Computed values

compound  space group  functional  volume [Å3/atom]  experiment
monoclinic Cd2Zn2Te3Se  C2  r²SCAN+rVV10  30  -
rhombohedral TlInAl2Br8  R-3  r²SCAN+rVV10  33  -
InGa2BN4  R3m  PBEsol  11  -
Na3AlF6  P21/c  r²SCAN+rVV10  11  volume 11.75 Å³/atom (diffraction)
tetragonal Cs2Ac2Ti3O10  I4/mmm  r²SCAN  15  -
orthorhombic ScNbSb  Pnma  r²SCAN  21  -
cubic antiperovskite Ba3SbN  -  r²SCAN+rVV10  33  -
orthorhombic SrZrF6  Cmme  r²SCAN  14  -
MnO  R3m  HSE06  13  MnO (Fm-3m): volume 10.97 Å³/atom (diffraction)
monoclinic Au6Sb3Te2Se  Cm  PBEsol  23  -
tetragonal SrRhGe2Si  I4mm  r²SCAN+rVV10  19  -
tetragonal BaCu2Sn2  P4/nmm  PBEsol  23  -